KNaMg₂P₂ [P4mm, No. 99] by DFT (r2SCAN) → convex hull distance ΔE_hull 20 meV per atom, cohesive energy per atom 2.79 eV/atom, ρ_calc 2.05 g cm⁻³
AgAlSe₂ [R-3m, No. 166] by DFT (r2SCAN) → average volume per atom 23.1 Å3/atom [expt.: AgAlSe2 (I-42d): volume 23.83 Å³/atom (diffraction)]
Sc6PdGe2 [P-62m] by DFT (r2SCAN) → reflectance at a wavelength of 450 nm 44 %, reflectance at a wavelength of 550 nm 43 %, reflectance at a wavelength of 633 nm 41 %, reflectance at a wavelength of 650 nm 42 %
HfZr₅N₅ [C2/m, No. 12], dilute Ru dopant by DFT (r2SCAN) → dissolution energy of ruthenium 2.44 eV, solution energy of Ru at the solubility limit 3.86 eV, change in supercell volume due to one Ru atom -6.3 Å3